DFT results

K2SrPaTe4 [P2/m] by r2SCAN+rVV10 => atomization energy per atom 4.03 eV/atom, theoretical density 5.00 g cm⁻³, formation energy with SOC -1.439 eV/atom
LaSc3Al8 [R3m] by DFT-r2SCAN => ħω_p (intraband, unscreened) 3.18 eV, lowest unscreened intraband plasma energy over electric-field directions 2.85 eV, energy of the lowest plasmon mode 14.35 eV, localized surface plasmon resonance quality factor −ε1/ε2 at 633 nm 0.11, solar-weighted absorptance of an optically thick sample 39 %, daylight transmission at 10 nm thickness 17 %
ikunolite (Bi4S3) [R-3m] by r2SCAN+rVV10 => volume per atom 28.5 A^3/atom [observed: volume 27.83 Å³/atom (diffraction)]
Pb2OsO5(OH) [Cm] by r2SCAN shifted to the HSE06 gap => static refractive index n(0) 2.88, high-frequency dielectric constant ε∞ 8.30, long-wavelength Δn 0.589, Δn at 589 nm 0.932, absorption threshold for vertical transitions at α = 1 μm⁻¹ 1.42 eV
C13H15ClN2O4 [P-1] by r2SCAN+rVV10 => electron occupation of the 2p subshell per nitrogen atom 3.2, DOS-weighted average of E − E_VBM over occupied N 2p states -5.93 eV, electron occupation of the 3p subshell per chlorine atom 5.1, DOS-weighted average of E − E_VBM over occupied Cl 3p states -3.35 eV
CsEuBi [P4/nmm] by r2SCAN+rVV10 => electron occupation of the 5p subshell per cesium atom 5.9, DOS-weighted average of E − E_VBM over occupied Cs 5p states -10.34 eV, electron occupation of the 5d subshell per europium atom 1.3, electron occupation of the 4f subshell per europium atom 7.0, DOS-weighted average of E − E_VBM over occupied Eu 4f states -0.09 eV, electron occupation of the 6s subshell per bismuth atom 1.6
LuHgSn2 [P4/nmm] by HISS+SOC => N(E) within ~0.2 eV of EF 0.370 states/eV per atom
AgZnPS4 [Pna21], (100) surface, ending in 2 S over Zn, from the bulk band edges by DFT-HSE06 => valence band maximum below the vacuum level 6.69 eV
MgTaMoO6 [P42nm], at a temperature of 300 K by r2SCAN+U => a-axis lattice thermal conductivity 3.5 W/m·K, κL along b 3.5 W/m·K, κ_lat (c axis) 2.9 W/m·K
Ca5Zn4 [P21/c] by DFT-r2SCAN => volume per atom 28.0 A^3/atom
LaNbN2 [Pnma] by DFT-r2SCAN => resistivity–mean free path product along the worst axis 34.3 ×10⁻¹⁶ Ω m²
MgHg4Se4Te [I-4m2], +3.6% isotropic strain within the (001) plane by WC (remark: without LO-TO splitting) => highest optical phonon frequency at Γ 276 cm⁻¹